DFT results

At the r²SCAN level, Sr2CaPtO6 in P2_1/c, No. 14 shows a strontium electric field gradient (Vzz) of -4.16 ×10²¹ V/m², an electric field gradient asymmetry η at the strontium nucleus of 0.39, a magnitude of CQ(Sr) of 30.7 MHz, a highest nuclear quadrupole resonance frequency of strontium of 5.05 MHz, a calcium electric field gradient (Vzz) of -0.39 ×10²¹ V/m² and an electric field gradient asymmetry η at the calcium nucleus of 0.83. According to TM, BaSrPCl in R3m, No. 160 has an atomic volume of 31.9 Å^3/atom. At the r2SCAN with HSE06 band edges level, a Cl_O center in Hf3ZrO8 in P1, No. 1 (Wyckoff site 1a, (x, y, z) = (0.34, 0.64, 0.6), atomic chemical potentials minimizing the defect formation energy) shows an E_form at the VBM (q = +1) of -1.77 eV, an E_form at the VBM (q = 0) of 3.26 eV and an E_form at the VBM (q = -1) of 8.37 eV. At the r2SCAN+rVV10 level, BiSe2 in C2/m, No. 12 (600 K) shows a 50% thermal conductivity accumulation frequency at 100 nm grain size of 31 cm-1 and a 90% thermal conductivity accumulation frequency at 100 nm grain size of 95 cm-1. At the r2SCAN+rVV10 shifted to the HSE06 gap level, C10H8I2N2O2Pb in C2/c, No. 15 shows a long-wavelength index of refraction of 2.02, an ε∞ of 4.09, a n(589 nm) of 2.13, a Δn (long-wavelength limit) of 0.228, a birefringence at a wavelength of 589 nm of 0.268 and a constringence of 12. At the GGA-PBEsol level, Pb2ZnO3 in Immm, No. 71 (remark: doubtful) shows an average high-frequency dielectric constant of 10.39 and an orientationally averaged refractive index in the long-wavelength limit of 3.223. At the r²SCAN level, Ca3Ag2Ge in P4/mmm, No. 123 shows an average DOS within approximately ±0.2 eV of the Fermi level of 0.467 states/eV per atom, a direction-averaged ωp of 5.558 eV, a bare in-plane plasma frequency ωp,ab of 6.223 eV, an ωp ∥ c of 3.903 eV, a ρ × λ (directional average) of 13.00 10⁻¹⁶ Ω m² and a product of resistivity and electron mean free path in the ab plane of 10.12 10⁻¹⁶ Ω m². According to r²SCAN, SmTiGe in P4/nmm, No. 129 has an atomic volume of 22.0 Å^3/atom. As measured, it has a volume of 21.45 Å³/atom (diffraction). According to r²SCAN, a (11-1)-oriented BiInO4 surface in P2_1/c, No. 14 has a surface ionization energy of 7.47 eV. At the r²SCAN level, stannite-type Ag2FeSnS4 shows a highest spin moment in any atom-centred sphere of 3.27 μB. According to r²SCAN, Rh2(SeO3)3 in P6_3/m, No. 176 has an electron effective mass of 3.70 m_e. At the PET-MAD-S 1.6+D3(BJ) (machine-learned potential) level, Be4Te3Se in Amm2, No. 38 ((010) biaxial strain, ε = +2%) shows a lowest optical phonon frequency at Γ (imaginary shown as negative) of 23.90 cm-1. At the r2SCAN+rVV10 level, NbHBr6 in P-1, No. 2 shows an electron effective mass of 2.40 m_e. At the r2SCAN+rVV10 level, amorphous Ge16Te42Se29S13 (remark: a learned potential made the glass) shows a ρ of 4.70 g/cc. At the B1WC level, Zn4SSe3 in Cm, No. 8 ((001) biaxial strain, ε = -1.5%) shows a calculated minimum vertical band gap of 2.396 eV. According to r²SCAN, NbMn2Ni9 in P4/mmm, No. 123 has a mass density of 8.78 g/cc, an E_compound − E_competing phases of 15 meV/atom, a cohesive energy per atom of 4.78 eV atom⁻¹ and a density of states at the Fermi level of 0.52 per eV per atom. According to r2SCAN+U+rVV10, CaVBr4 in C2/m, No. 12 has an electron affinity EEA of the free-standing monolayer of 3.00 eV, a geometric thickness of one layer (without vdW radii) of 3.15 Å, a layer strain upon isolation from the bulk of 0.0 %, a d_interlayer (bulk) of 6.26 Å and a closest interlayer contact distance of 3.82 Å. At the derived from AMSET without the carriers' screening of phonons (r2SCAN's bands fitted to HSE06's, with spin-orbit coupling), and from the phonons' Boltzmann equation (r2SCAN+rVV10) level, kesterite-type Cu2ZnGeS4 shows a peak p-type ZT at 600 K with the lattice thermal conductivity scaled from 300 K of 0.35. According to r²SCAN, AgIn4Sn in Fddd has an ε2^inter(0.5 eV) of 173, an ε2^inter(0.75 eV) of 91, an ε2^inter(1 eV) of 65, an ε2^inter(1.25 eV) of 49, an ε2^inter(1.5 eV) of 36 and an ε2^inter(2 eV) of 17. At the r²SCAN level, Hf3Zr2P2 in C2/m, No. 12 shows a calculated band gap of 0.00 eV. At the HSE06 level, F on Te's site in CaLaAgTe3 in P21/m (site 2e at 0.58 0.25 0.34) shows a (1+/0) level relative to the valence band maximum of 1.23 eV and a (1+/0) level's depth below the conduction band minimum of 0.03 eV. At the r2SCAN+U level, AgNiF3 in Cmcm, No. 63 (300 K) shows an a-axis lattice thermal conductivity of 4.1 W/(m K), a phonon thermal conductivity along b of 1.5 W/(m K) and a c-axis lattice thermal conductivity of 3.5 W/(m K). At the r²SCAN level, the Mössbauer signal from 121Sb nuclei in Co3RuSb8 in P2/m, No. 10 shows a site-averaged isomer shift δIS (rel. to InSb) of -0.29 mm/s. At the optB88-vdW level, Li2AuGa in F-43m, No. 216 shows an average DOS within approximately ±0.2 eV of the Fermi level of 0.306 states/eV per atom and a ⟨vF⟩ of 10.05 10⁵ m/s. At the HSE06+SOC level, holes in YAg(CO3)2 in C2/c, No. 15 (remark: The holes are so heavy that they may hop rather than move in bands, which the calculation assumes) shows a thermopower S with 1e+18 carriers/cm³ at 600 K of 836 uV/K, a thermopower S with 1e+19 carriers/cm³ at 600 K of 637 uV/K, a thermopower S with 1e+20 carriers/cm³ at 600 K of 438 uV/K and a thermopower S with 1e+21 carriers/cm³ at 600 K of 238 uV/K. At the r²SCAN level, Sr3LaV3O12 in Cm, No. 8 shows an O 2p PDOS per atom integrated over occupied states of 4.9 and a normalized first moment of the occupied O 2p projected density of states about the VBM of -1.81 eV. According to r²SCAN, TiPdAuZn in F-43m has an ε2^inter(0.5 eV) of 87, an ε2^inter(0.75 eV) of 44, an ε2^inter(1 eV) of 21, an ε2^inter(1.25 eV) of 16, an ε2^inter(1.5 eV) of 17 and an ε2^inter(2 eV) of 13. At the r²SCAN level, Mg6Ir2Zn in P4_2/mnm, No. 136 shows a free-carrier plasma energy without interband screening of 3.87 eV, a lowest bare plasma energy over all polarisations of 3.40 eV, a first (lowest) plasmon energy of 14.77 eV, a plasmonic figure of merit −ε′/ε″ at 633 nm of 0.35, a solar absorptance of an opaque sample of 36 % and a VLT (10 nm film) of 29 %. At the r²SCAN level, Sc3FeC4 in Immm shows an average on-site force constant of Sc of 204 N/m, an average on-site force constant of Fe of 214 N/m and an average on-site force constant of C of 256 N/m. At the r2SCAN+rVV10 level, amorphous Ge15As18Se67 (at.%) (remark: a learned potential made the glass) shows a ρ of 4.29 g/cc. According to LDA, BeCdHgS3 in P3m1, No. 156 has an electron effective mass of 0.13 m_e. At the r2SCAN+SOC level, mobile electrons in ScIn(BO3)2 in R-3, No. 148 shows a thermopower S with 1e+18 carriers/cm³ at 600 K of -656 uV/K, a thermopower S with 1e+19 carriers/cm³ at 600 K of -460 uV/K, a thermopower S with 1e+20 carriers/cm³ at 600 K of -282 uV/K and a thermopower S with 1e+21 carriers/cm³ at 600 K of -160 uV/K.